Calculated properties

RhCuTi2 (P4/mmm) by PBEsol -> N(E) within ~0.2 eV of EF 1.166 states/eV per atom, Fermi-surface average of vF 2.065 10⁵ m/s, polycrystalline shear modulus in the Voigt-Reuss-Hill approximation 40.36 GPa, Hill-averaged Young's modulus 112.5 GPa, single-crystal elastic constant C11 203.4 GPa, single-crystal elastic constant C12 164.3 GPa
HfTaVC2 (R3m), cell parameters taken from TiTaVC2 by PBEsol -> N(E) within ~0.2 eV of EF 0.366 states/eV per atom, intraband plasma frequency ωp (isotropic average) 3.042 eV, ħω_p,ab 3.135 eV, c-axis Drude plasma frequency 2.847 eV, ρ0λ averaged over transport directions 18.55 10⁻¹⁶ Ω m², resistivity–mean free path product in the basal plane 17.13 10⁻¹⁶ Ω m²
SrNb2V2O11 (Cm) by r²SCAN -> D_calc 3.86 g/cm^3, E_hull (compound itself excluded from the hull) -2 meV/atom, atomisation energy per atom 6.32 eV per atom
ScFe6Ga6 (Immm), double counting: fixed, kelvin: 600 by PBEsol+DMFT at 600 K with a fixed double counting -> relative DMFT spectral weight of the magnetic ions at the poorer gap edge (taken as 0 for no gap or a gap set by a wide band) 0.0 %
CrMnP8 (P1) by r²SCAN+rVV10 -> D_calc 3.98 g/cm^3, atomisation energy per atom 3.90 eV per atom, density of states at the Fermi energy 0.154 per eV per atom
D022 HfAl3 (I4/mmm) by r²SCAN+rVV10 -> D_calc 6.36 g/cm^3, E_hull (compound itself excluded from the hull) 14 meV/atom, atomisation energy per atom 4.90 eV per atom, density of states at the Fermi energy 0.29 per eV per atom
LiAgMgTe2 (C2/m) by PBEsol -> ⟨d⟩ from the Mg site to its 6 NNs 2.915 Å
SnGeO2S2 (Cmmm), at 8 gigapascals by revPBE+D3(BJ) (remark: doubtful) -> N(E) within ~0.2 eV of EF 0.104 states/eV per atom
Li2InGaS4 (I-4) by HSEsol -> average volume per atom 21 Å3/atom
Fr2ScBr5 (P4/mmm) by r²SCAN+rVV10 -> D_calc 4.60 g/cm^3, E_hull (compound itself excluded from the hull) 36 meV/atom
Li4IrH4 (I4/m) by r²SCAN+rVV10, from the optical spectrum -> ωp,intra 3.92 eV
orthorhombic antimony selenide (Pnma), gap: HSE06, wavelength: 589, thickness: 500 by r²SCAN+rVV10 -> calculated EP at the smallest direct gap 0.12 eV
GaN (gallium nitride), two-dimensional structure by PBE0@PBE -> calculated Eg (direct) 4.452 eV
Ba2SrAl3Si3H3 (R3) by PBEsol (remark: doubtful) -> ε∞ (isotropic average) 14.83, directionally averaged long-wavelength refractive index 3.850
wurtzite boron phosphide, (11-20) in-plane biaxial strain of +2.4% by PBEsol -> mh* (harmonic average over directions) 0.360 m₀, polycrystalline shear modulus in the Voigt-Reuss-Hill approximation 154.2 GPa, Hill-averaged Young's modulus 340.2 GPa, E_strained − E_unstrained 17.99 meV/atom, average in-plane stress (tensile positive) 10.02 GPa [measured: unstrained BP (F-43m): shear modulus 136 GPa, Young's modulus 324 GPa]
RuCoSi2 (P4/mmm) by PBEsol -> wavenumber of the lowest-lying optical phonon at the Brillouin zone centre (negative if imaginary) 131.6 cm⁻¹
Al3AsSb2 (I-4m2) by PW91 -> mh* (harmonic average over directions) 0.171 m₀
2H-WTe2 (P63/mmc) by r²SCAN+rVV10 -> D_calc 9.42 g/cm^3, E_hull (compound itself excluded from the hull) 32 meV/atom, atomisation energy per atom 4.52 eV per atom [measured: WTe2 (Pmn21): density 9.43 g/cm³]
PbP (P-3m1) by LDA -> net magnetic moment μ 0.0 μB/atom
hexagonal LaCl3 (P63/m), +1.2% biaxial strain in the (0001) plane by PBE -> static εr 10 [measured: unstrained LaCl3 (hexagonal, P63/m): static permittivity 9.66 (single crystal, along c, 293 K, IR reststrahlen reflection fit)]
Lu2O2IF (P4/nmm) by HSEsol -> average volume per atom 18 Å3/atom
SnGe9 (Imm2), +1.5% [100] uniaxial strain by PBEsol -> N(E) within ~0.2 eV of EF 0.032 states/eV per atom, E_strained − E_unstrained 1.638 meV/atom, uniaxial stress (+ tensile, − compressive) 1.501 GPa
La3Te4 (I-43d) by a learned potential, quasi-harmonic to first order, on a structure that the potential relaxed and DFT didn't -> mean linear thermal expansivity at 300 K calculated with a machine-learned force field (MLFF) 14.9 ppm/°C, mean linear thermal expansion coefficient from 300 to 1000 K predicted by a machine-learning potential 15.0 ppm/°C, MLIP-predicted mode-averaged Gruneisen parameter at T = 300 K 2.06, thermal pressure coefficient at 300 K from a machine-learning potential 2.66 MPa/K, αa(300 K) from a machine-learned interatomic potential 14.9 ppm/°C, b-axis CTE at 300 K (ML potential) 14.9 ppm/°C [measured: Grüneisen parameter 1.76 (295 K, experimental thermodynamic value from Delaire et al. 2009)]
CuSeS (Pca2_1) by r²SCAN -> calculated VBM–CBM gap 0.0 eV [measured: CuSeS (phase not stated): band gap 0 eV (a metal, no gap)]